Simulation summary

scheelite-type zirconium germanate (ZrGeO4) | harmonic phonons in HSE06 (as a correction to r2SCAN's) | S_vib (298 K, HSE06): 93.6 J/(mol K) | lattice heat capacity at 298 K from HSE06 harmonic phonons: 105.6 J/(mol K) | ω_upper/ω_lower of the lowest phonon gap (HSE06, 1 if none): 1.02 | ω_max(Γ) (HSE06, no LO-TO splitting): 807 1/cm | HSE06 most negative phonon frequency (0 if no imaginary modes): 0 1/cm | minimum Γ-point optical mode frequency with the HSE06 hybrid functional (imaginary modes negative): 171 1/cm [lab value: highest zone-centre phonon 802 cm⁻¹ (powder, Raman spectroscopy)]
GaB2As2Sb in I-4m2, no. 119 | PBEsol | softest optical mode frequency at q = 0 (negative if unstable): 85.47 1/cm | orientation-averaged linear thermal expansion coefficient αL(300 K): 5.391 ppm/°C | Grüneisen parameter at 300 K: 0.845 | CP(T = 300 K): 121.92 J/(mol K) | entropy S at T = 298.15 K: 141.48 J/(mol K)